Simulation summary

When RbBe$_2$(BO$_3$)F$_2$ (rubidium beryllium borate fluoride) in #155 is calculated with r2SCAN, the NN B–O separation is 1.37 Å, the NN Be–F separation is 1.53 Å and the NN Rb–F separation is 2.83 Å.

We ran PBEsol on MgCsP in #129 and found that its softest optical mode frequency at q = 0 (negative if unstable) is 59.76 cm⁻¹, its average κ$_L$ at room temperature is 3.038 W m⁻¹ K⁻¹, its lattice contribution to the thermal conductivity normal to the c axis at room temperature is 4.051 W m⁻¹ K⁻¹ and its κ$_l$,avg (300 K, no isotope scattering) is 3.067 W m⁻¹ K⁻¹.

When RhSc$_3$O$_6$ in #148 is calculated with r2SCAN, the cell volume per atom is 11.6 Å³/atom.

When Zr$_\text{Pr}$ in Pr$_3$Rb$_3$P$_4$S$_{16}$ in #2 (site 2i at 0.27 0.98 0.53) is calculated with DD-RSH-CAM (remark: 4f levels left out), the trap level E$_t$ − E$_v$ (1+/0) is 2.58 eV, the trap depth E$_c$ − E$_t$ (1+/0) is 1.56 eV and the trap level E$_t$ − E$_v$ (0/1-) is 3.96 eV.

Experiment gives unstrained HfGe2 (Cmcm) a volume of 18.03 Å³/atom (diffraction). When HfGe2 in Cmcm (-1.5% biaxial strain in the (010) plane) is calculated with PBEsol, the cell volume per atom is 17.1 Å³/atom.

When MgGaNiRu in #47 is calculated with optB86b-vdW, the calculated bandgap energy is 0.00 eV.

When K$_2$HfB$_2$O$_6$ in #166 is calculated with r2SCAN shifted to the HSE06 gap, the RI (long-wavelength limit) is 1.70, the electronic contribution to the dielectric constant is 2.89, the 589 nm refractive index is 1.72, the Δn(λ → ∞) is 0.071, the optical birefringence at 589 nm is 0.075 and the Abbe's number is 58.

When Cu$_4$MgLi$_7$Ge$_3$Si in #215 is calculated with r2SCAN+rVV10, the density is 4.60 g/cc, the formation energy with respect to competing phases is 11 meV/atom, the cohesive energy (E$_{coh}$) is 3.22 eV atom⁻¹ and the DOS at the Fermi level is 0.24 per eV per atom.